DFT results

Ca3NbSn2O9 in P-3m1, No. 164 / DFT-r2SCAN / volume: 13 Å³/atom
Co4PdCu in P-6, No. 174, -0.8% uniaxial deformation along [11-20] / DFT-PBEsol / mean transverse strain: 0.267 %
BaNdFe2O5 in P4/mmm, No. 123 / r2SCAN+U shifted to the HSE06 gap (remark: 4f levels left out) / calculated onset above band gap: 0.11 eV
RbTcH2Cl8 in P-1, No. 2 / DFT-r2SCAN / Curie temperature: 105 K / mean field temperature: 199 K / Curie Weiss temperature: 199 K / magnon bandwidth: 98 meV
HgCd3As2Br2 in Pmma, No. 51 / r2SCAN+rVV10 / energy of formation: -0.4 eV/atom
CoRhIr in P3m1, No. 156 / DFT-r2SCAN / sizes of spin moments (with spin-orbit coupling, Co): 2.09 μB / sizes of spin moments (with spin-orbit coupling, Rh): 0.46 μB / sizes of spin moments (with spin-orbit coupling, Ir): 0.23 μB
half-Heusler LiMgBi, absolute temperature 300 K / r2SCAN+rVV10 / lattice thermal conductivity: 7.4 W/(m K) / isotopically pure lattice thermal conductivity: 7.5 W/(m K) / lattice thermal conductivity in 100 nm grains: 3.5 W/(m K) / lattice thermal diffusivity: 4.9 mm²/s / isochoric heat capacity: 1.50 MJ/(m³ K) / heat capacity weighted anharmonic linewidth percent of frequency: 2.1; vs experimental value: thermal conductivity 5.2 W/(m K) (single crystal, 300 K, thermal transport on a homemade instrument)
ZrReSi in P-62m, No. 189 / DFT-r2SCAN / lowest optical vibration at Γ: 138 cm⁻¹ / highest vibration at Γ, without the longitudinal shift: 434 cm⁻¹
YOs4P12 in Im-3, No. 204 / DFT-r2SCAN / plasma frequency: 1.70 eV / rms Fermi velocity: 2.49 ×10⁵ m/s / resistivity times mean free path: 46.3 ×10⁻¹⁶ Ω m²
Hf2Ti3Cu2 in R3m, No. 160 / DFT-r2SCAN / states at the Fermi level per eV per atom of its element (Hf 5d): 0.71 / states at the Fermi level per eV per atom of its element (Ti 3d): 0.69 / states at the Fermi level per eV per atom of its element (Cu 3d): 0.14
Ti4PAsBiSb in P2/m, No. 10 / DFT-HSE06 / volume: 19 Å³/atom
Ta6CrFe5 in Cmmm, No. 65 / DFT-r2SCAN / resistivity times mean free path along worst axis: 15.6 ×10⁻¹⁶ Ω m² / spin polarisation of current: 20 %
CoMn2Ti2S8 in C2/m, No. 12 / DFT-r2SCAN / energy of formation: -1.1 eV/atom
LaYCu2O2S2 in P4mm / r2SCAN shifted to the HSE06 gap / refractive index at long wavelengths: 2.50 / electronic permittivity: 6.25 / refractive index at 589 nm: 2.65 / birefringence at long wavelengths: 0.114 / birefringence at 589 nm: 0.162 / onset of direct absorption at 1 per μm: 2.73 eV
VBiO3 in Pnma, No. 62, (100) surface, 5.6-Å-thick slab / DFT-r2SCAN / net moment: 0.2 μB/atom
Sr2MgPd4Bi3 in P-4m2, No. 115 / r2SCAN+rVV10 / states at the Fermi level per eV per atom of its element (Sr 4d): 0.40 / states at the Fermi level per eV per atom of its element (Pd 4d): 0.29 / states at the Fermi level per eV per atom of its element (Bi 6s): 0.047 / states at the Fermi level per eV per atom of its element (Bi 6p): 0.54
CrRh4NiZn2 in P4/mmm, No. 123 / TASK / density of states within about 0.2 eV of the Fermi level: 0.967 states/eV per atom
MgScTiCSn in Pmmm / DFT (LDA) / density of states within about 0.2 eV of the Fermi level: 0.570 states/eV per atom
La3NiPt2Zn3 in P-62m, No. 189 / DFT-r2SCAN / interband ε2 (0.5 eV): 88 / interband ε2 (0.75 eV): 53 / interband ε2 (1 eV): 35 / interband ε2 (1.25 eV): 29 / interband ε2 (1.5 eV): 23 / interband ε2 (2 eV): 14
Sc3Ru2RhGa3 in P-62m, No. 189 / DFT-r2SCAN / shear modulus: 31.4 GPa / Young's modulus: 87.5 GPa / Poisson ratio: 0.39 / density: 7.25 g/cm³ / hydrostatic bulk modulus: 131 GPa / universal anisotropy index: 1.7
CaMgRhGe2 in I-4m2 / DFT-r2SCAN / permittivity at 633 nm (ε1): 1.1 / permittivity at 633 nm (ε2): 10
amorphous Fe64B29Sc7 / DFT-r2SCAN (remark: a learned potential made the glass) / harmonic heat capacity (500 K): 0.551 J/(g K) / harmonic heat capacity (600 K): 0.563 J/(g K)
YOF in R-3m, No. 166, B_{i} diffusion, rhombohedral, q = +3 / DFT-r2SCAN (remark: In r2SCAN a form with the displaced host atom further from the guest, or the host further rearranged, lies up to 0.2 eV below the lowest compact form; In r2SCAN the search met a form with two or more host atoms on other elements' sites, 1.2 eV under the path's top) / migration barrier (within the (0 0 1) plane): 1.03 eV / upper bound on the migration barrier (in all three dimensions): 3.42 eV
Rb4N2Br3 in C2/c, No. 15 / r2SCAN+rVV10 / magnetisation: 0.037 T
ZrCu3Al2 in P6/mmm, No. 191 / DFT-r2SCAN / unscreened plasma energy of free electrons: 4.23 eV / lowest plasmon: 15.63 eV / plasmonic quality −ε1/ε2 at 633 nm: 0.18 / sunlight absorbed by an opaque piece: 43 % / daylight through a 10 nm film: 35 % / width of hyperbolic range: 0.00 eV
CdAl4As4Te in R3m, No. 160 / DFT-HSE06 / volume: 25 Å³/atom
BaSnSb2 in I4/mcm, No. 140 / r2SCAN+rVV10 / states at the Fermi level per eV per atom of its element (Ba 5d): 0.052 / states at the Fermi level per eV per atom of its element (Sn 5s): 0.054 / states at the Fermi level per eV per atom of its element (Sn 5p): 0.037 / states at the Fermi level per eV per atom of its element (Sb 5s): 0.006 / states at the Fermi level per eV per atom of its element (Sb 5p): 0.21
PtPd5Ag4 in P4/mmm / DFT-r2SCAN / lattice constant a: 2.803 Å / lattice constant c: 20.12 Å / density: 12.18 g/cm³ / mean distance to the nearest neighbour: 2.793 Å / shortest distance between two atoms: 2.770 Å
MgScGaS4 in Pnma, No. 62 / DFT-r2SCAN / mean Bader charge (Mg): 1.71 e / mean Bader charge (Sc): 1.90 e / mean Bader charge (Ga): 1.32 e / mean Bader charge (S): -1.23 e
WSTe/MoSe2 heterobilayer / r2SCAN+rVV10 / binding energy: 18.12 meV/Å² / spacing: 3.724 Å / interface dipole: -0.125 eV
Tl3Ce2PaS6 in C2/m, No. 12 / DFT-HSE06 / calculated gap of one spin: 2.85 eV
LaAuOS in P21 / DFT-r2SCAN / electron mass (along b): 0.87 m_e / electron mass (along a): 1.2 m_e / electron mass (normal to the ab plane): 26 m_e